DFT results

Calculations on NiSe2 (C2/m) with DFT (r2SCAN) yield an energy above hull of 39 meV/atom, a cohesive energy of 3.52 eV/atom, a states at Fermi level of 0.44 per eV per atom, an unenhanced Sommerfeld coefficient of 3.09 mJ/(mol K²) and a density of 6.63 g/cm³. In the lab, NiSe2 (Pa-3) shows a Sommerfeld coefficient of 8.49 mJ/(mol K²) (by heat capacity). In the lab, NiSe2 (pyrite, Pa-3) shows a density of 6.792 g/cm³ (powder, X-ray).
With DFT (r2SCAN), we obtain for C40 NbGe2 an isochoric heat capacity (50 K) of 15.6 J/(mol K), an isochoric heat capacity (100 K) of 44.7 J/(mol K), an isochoric heat capacity (200 K) of 65.1 J/(mol K), an isochoric heat capacity (298 K) of 70.2 J/(mol K), an isochoric heat capacity (600 K) of 73.5 J/(mol K) and an isochoric heat capacity (1000 K) of 74.4 J/(mol K).
Calculations on GaNbY (P4/nmm) with PBEsol+DMFT yield an electronic heat capacity coefficient γ of 4.725 mJ/(mol K²).
Calculations on BeHgTe2 (I-42d) with r2SCAN+rVV10 yield a vibrational entropy (50 K) of 33.6 J/(mol K), a vibrational entropy (100 K) of 71.2 J/(mol K), a vibrational entropy (200 K) of 123.2 J/(mol K), a vibrational entropy (298 K) of 158.0 J/(mol K), a vibrational entropy (600 K) of 224.0 J/(mol K) and a vibrational entropy (1000 K) of 274.4 J/(mol K).
Calculations on TiSnPtSe6 (P3m1) (+1.2% biaxial strain in the (0001) plane) with PBEsol+DMFT yield an electronic heat capacity coefficient γ of 3.258 mJ/(mol K²).
Calculations on GaPt3Y4 (Pmm2) with DFT (r2SCAN) yield an energy above hull of 17 meV/atom, a cohesive energy of 5.73 eV/atom, a states at Fermi level of 0.66 per eV per atom, an unenhanced Sommerfeld coefficient of 12.40 mJ/(mol K²), a density of 9.33 g/cm³ and a formation energy with spin-orbit coupling of -1.167 eV/atom.
With DFT (r2SCAN), we obtain for InSr3O (Pm-3m) a lowest optical phonon at the zone centre (negative if imaginary) of 86.11 cm⁻¹, a mean linear thermal expansion coefficient at 300 K of 16.77 10⁻⁶/K, a mean Grüneisen parameter at 300 K of 1.504, a heat capacity at constant pressure at 300 K of 124.80 J/(mol K) and an entropy at 298.15 K of 207.50 J/(mol K).
With DFT (r2SCAN), we obtain for AlIr2CaSi (P4/nmm) an energy above hull of 0.0 meV/atom, a cohesive energy of 5.91 eV/atom, a states at Fermi level of 0.30 per eV per atom, an unenhanced Sommerfeld coefficient of 3.55 mJ/(mol K²), a density of 9.26 g/cm³ and a formation energy with spin-orbit coupling of -0.964 eV/atom.